First-principles data

LiMnBO3 [Cc]
functional: r²SCAN+U
density: 3.23 g/cm³
energy relative to competing phases: 51 meV/atom

trisodium niobate (Na$_3$NbO$_4$) [P2/c, #13]
functional: DFT (r2SCAN)
density: 3.90 g/cm³
E$_{coh}$: 5.06 eV/atom
expt.: Na3NbO4 (form A, monoclinic, C2/m): density = 3.84 g/cm³ (X-ray density, Z = 8, X-ray powder diffraction)

YRu$_2$Si$_2$ [I4/mmm, #139]
functional: DFT-PBEsol
volume: 16 Å3/atom

α-elemental boron [R-3m, #166], -1.6% isotropic strain within the (10-10) plane
functional: DFT-PBEsol
lowest Γ-point phonon frequency excluding acoustic modes (imaginary reported as negative): 487.8 1/cm
mean κ$_{lat}$ (T = 300 K): 122.3 W/m-K
lattice thermal conductivity perpendicular to the c axis at 300 K: 96.17 W/m-K
lattice thermal conductivity in the c direction at 300 K: 174.6 W/m-K
average κ$_L$ at 300 K (isotopically pure): 143.5 W/m-K
expt.: unstrained B (phase not stated): thermal conductivity = 27 W/(m K) (300 K); unstrained B (β-B, R-3m): thermal conductivity = 27 W/(m K)

Rb$_2$CrF$_5$ [P4/mmm, #123]
functional: r²SCAN+U
volume: 19 Å3/atom
expt.: Rb2CrF5 (Pnma): volume = 16.11 Å³/atom (diffraction)

dicopper sulfide (Cu$_2$S) [P-3m1, #164]
functional: r²SCAN+rVV10
formation energy: 0.1 eV/atom
expt.: Cu2S (orthorhombic): formation enthalpy = -79.5 kJ/mol (298 K)

KNbB2O6 [Cc]
functional: r²SCAN, of the electrons alone, at long wavelengths
index of refraction (n): 1.777
linear birefringence: 0.102

Nd$_5$Sb$_3$ [P6$_3$/mcm, #193]
functional: r²SCAN+rVV10, from the Fermi surface
mean plasma frequency: 2.77 eV

TiV2Al [P42/mmc]
functional: DFT-PBE
density: 4.95 g/cm³
E$_{coh}$: 4.99 eV/atom
DOS at the Fermi level: 1.62 per eV per atom

Sr$_3$La$_2$I$_{12}$ [P6/m, #175]
functional: r²SCAN+rVV10
theoretical E$_{gap}$: 2.5 eV

ilmenite-type CaPbO3 [R-3]
functional: derived from G₀W₀@r²SCAN (with r²SCAN's spin-orbit coupling added)
theoretical absolute difference between the G0W0+SOC band gap and 2.3 eV: 0.81 eV

ScRh$_6$Ir$_2$ [Immm, #71]
functional: DFT (r2SCAN)
volume: 14 Å3/atom